When Zr₂Ni₃Si₅ (Ibam, No. 72) is calculated with r²SCAN, the zirconium 4d density of states at the Fermi energy per eV per zirconium atom is 0.47, the nickel 3d density of states at the Fermi energy per eV per nickel atom is 0.16 and the silicon 3p density of states at the Fermi energy per eV per silicon atom is 0.11. When Ba₄Au₂AsP (P2/m, No. 10) is calculated with HSE06 with spin–orbit coupling, the intrinsic conductivity normalised by the scattering time τ along the axis of highest σ at 600 K is 0.0020 ×10¹⁸ per Ω m s, the intrinsic conductivity normalised by the scattering time τ along the axis of highest σ at 900 K is 0.079 ×10¹⁸ per Ω m s, the relaxation-time-normalized conductivity at 600 K (undoped, second-highest principal value) is 0.0015 ×10¹⁸ per Ω m s, the relaxation-time-normalized conductivity at 900 K (undoped, second-highest principal value) is 0.060 ×10¹⁸ per Ω m s, the intrinsic conductivity per relaxation time σ/τ at 600 K along the least conductive axis is 0.0015 ×10¹⁸ per Ω m s and the intrinsic conductivity per relaxation time σ/τ at 900 K along the least conductive axis is 0.060 ×10¹⁸ per Ω m s. We ran r²SCAN on Ca₃Pt₂Zn (Pnma, No. 62) and found that its principal component of the electric field gradient at the zinc site is 8.41 ×10²¹ V/m², its EFG asymmetry parameter η at the Zn site is 0.02, its modulus of the zinc nuclear quadrupole coupling e²Qq/h is 24.8 MHz and its position of the highest-frequency peak in the zinc NQR spectrum is 7.44 MHz. We ran r²SCAN+rVV10 on Ba₆Bi₂AsP (P2₁/c, No. 14) and found that its Pugh ratio (K/G) is 2.38, its longitudinal speed of sound is 2.92 km/s, its transverse sound velocity is 1.52 km/s, its mean sound speed is 1.70 km/s, its Debye temperature is 143 K and its glass limit of κ_lat is 0.27 W m-1 K-1. When CoRu₃ (Pmmn, No. 59) is calculated with r²SCAN, the density is 11.74 g/cc, the E_hull (compound itself excluded from the hull) is 127 meV per atom, the energy of cohesion is 5.78 eV per atom and the density of states at the Fermi energy is 1.10 per eV per atom. When Zr₂CrCoIr₂Al₂ (P4̄m2, No. 115) is calculated with r²SCAN, the magnitude of the Cr spin magnetic moment with spin-orbit coupling is 3.08 μ_B, the magnitude of the Co spin magnetic moment with spin-orbit coupling is 1.63 μ_B and the net spin moment μ_S from a spin-orbit calculation is 1.38 μB per formula unit. When ZrMo₃Hf₂Ta₂C₄N₄ (C2/m, No. 12) is calculated with PET-MAD-S 1.6 (machine-learned potential), the volume per atom is 11.1 Å^3/atom. We ran PET-OMAD-S (machine-learned potential) on Ga₄C₂SSe (I4̄, No. 82) and found that its incompressibility is 101 GPa. When TiNb5Al2C4 (P3m1) is calculated with GGA-PBEsol (remark: without LO-TO splitting), the ω_max(Γ) is 654 1/cm. When Sc₅Co₂Al₄ (Pbam, No. 55) is calculated with r²SCAN, the C11 is 157 GPa, the C12 is 51.7 GPa, the C13 is 61.2 GPa, the C22 is 175 GPa, the C23 is 55.4 GPa and the C33 is 143 GPa. When BiTe₄ (R3̄m, No. 166) is calculated with r²SCAN, the spin polarization P of the electric current (P < 0 for minority spin) is 0.00 %, the minimum plasma frequency over all directions is 5.68 eV, the maximum directional plasma frequency ω_p,max is 7.40 eV, the ρ × λ is 11.3 10⁻¹⁶ Ω m², the minimum ρλ over the transport axes is 10.0 10⁻¹⁶ Ω m² and the highest ρλ among the transport axes is 15.6 10⁻¹⁶ Ω m². We ran r²SCAN on YMg5Pt6 (P2/m) and found that its yttrium 4d density of states at the Fermi energy per eV per yttrium atom is 0.45 and its platinum 5d density of states at the Fermi energy per eV per platinum atom is 0.12. We ran r²SCAN+D4 on LaCuI₄ (P4/nbm, No. 125) and found that its heat of formation is -1.22 eV per atom. When HfTi₄Ru (C2/m, No. 12) is calculated with r²SCAN, the C46 is -0.1 GPa. We ran HSE06 on Mo₂VReTe₈ (Imm2, No. 44) (+2% biaxial strain in the (010) plane) and found that its calculated bandgap energy is 0.65 eV. We ran r²SCAN on LuFe2O4 (R-3m) and found that its calculated bandgap energy is 0.00 eV. When it is measured, the optical gap is 0.5 eV (roughly, the onset of charge transfer from Fe²⁺ to Fe³⁺, at an unstated temperature, from optical transmittance, on a single crystal). When Nd₂Cu(SO₄)₂(TeO₃)₂ (P1̄, No. 2) is calculated with r²SCAN, the heat capacity per unit mass at constant volume and 298 K is 0.416 J g⁻¹ K⁻¹. We ran r²SCAN on the (110) surface of YbSn3 (Pm-3m) (ending in half a plane of Sn over YbSn) and found that its outward relaxation of surface Sn atoms relative to the slab center is -0.23 angstrom. When Cd₇HgS₄Se₄ (P1, No. 1) is calculated with GGA-PBEsol, the calculated largest energy gap near the Fermi level is 0.529 eV and the calculated energy of the lowest unoccupied state relative to the highest occupied state is 0.529 eV. When cubic BaFeO3 (Pm-3m) is calculated with r²SCAN+U, the site-projected magnetic moment of Fe is 3.60 μ_B and the site-projected magnetic moment of O is 0.03 μ_B. We ran GGA-PBEsol on HfZrGe2Se8 (I-4) and found that its heat of formation is -0.65 eV per atom. We ran r²SCAN+DMFT at 600 K on V₂Se₉ (C2/c, No. 15) and found that its DMFT magnetic-ion character of the band-edge states (lesser of the two edge values, 0 if there is no gap or a broad band defines it) is 0.00 %. We ran r²SCAN with HSE06 band edges on fluorine on the selenium site (FSe) in chalcopyrite CuAlSe₂ (I4̄2d, No. 122) and found that its transition level ε(+/-) measured from the VBM is 1.63 eV and its transition level ε(+/-) measured down from the CBM is 0.65 eV. When Y₄Zn₂S (C2/m, No. 12) is calculated with r²SCAN, the average QTAIM atomic volume of Y is 20.2 Å³, the average QTAIM atomic volume of Zn is 32.7 Å³ and the average QTAIM atomic volume of S is 26.9 Å³.